Q: What does r2SCAN+rVV10 give for orthorhombic Ag₃Cl₈Sn (C222)?
A: The volume per atom is 24.6 Å³ per atom.

Task: estimate the r2SCANh result for orthorhombic HgO₄S (Pmn2₁).
Answer: volume per atom 12.7 Å³ per atom
In experiments on it, the volume is 12.59 Å³/atom (diffraction).

Task: estimate the DFT-r2SCAN result for K2Ga2Sb2O7 (P-3m1).
Answer: volume per atom 18.1 Å³ per atom

Task: estimate the DFT-HSE06 result for tetragonal ordered Cd₀.₆Hg₀.₄S₀.₆Te₀.₄ (I4̄m2).
Answer: volume per atom 29.3 Å³ per atom

Task: estimate the r2SCAN+D4 result for B2 RuSc.
Answer: volume per atom 16.1 Å³ per atom
As measured, it has a volume of 16.43 Å³/atom (diffraction).

Task: estimate the DFT-r2SCAN result for tetragonal Cu₂FePd (P4mm) (uniaxial [100] strain of +1%).
Answer: volume per atom 12.7 Å³ per atom

Q: What does r2SCAN+rVV10 give for Sr2AuP (Fm-3m)?
A: The volume per atom is 26.0 Å³ per atom.

Task: estimate the DFT-r2SCAN result for orthorhombic AlY₃ (Pmmn).
Answer: volume per atom 27.5 Å³ per atom

Q: What does GFN1-xTB (tight binding) give for cubic Se₃W (Im3̄)?
A: The volume per atom is 20.6 Å³ per atom.

Q: What does MS1 give for rhombohedral SSc₄ (R3̄m) (at 2 GPa)?
A: The volume per atom is 22.5 Å³ per atom.

Task: estimate the DFT-PBEsol result for Cd2GeO4 (I-42d).
Answer: volume per atom 14.4 Å³ per atom
As measured, Cd2GeO4 (Pnma) has a volume of 13.54 Å³/atom (diffraction).

Q: What does r2SCAN+rVV10 give for TlPtUSe3 (Cmcm)?
A: The volume per atom is 25.1 Å³ per atom.

Q: What does DFT-r2SCAN give for cubic AuNi₄Sc (F4̄3m) (uniaxial [111] strain of +2.4%)?
A: The volume per atom is 13.0 Å³ per atom.

Task: estimate the DFT-r2SCAN result for orthorhombic Ba₃HN₃Si (Cmce).
Answer: volume per atom 18.8 Å³ per atom

Q: What does DFT-r2SCAN give for orthorhombic CuSbTe (Pnma)?
A: The volume per atom is 28.4 Å³ per atom.

Task: estimate the DFT (LDA) result for TaV3Ge2C2 (P3m1).
Answer: volume per atom 11.9 Å³ per atom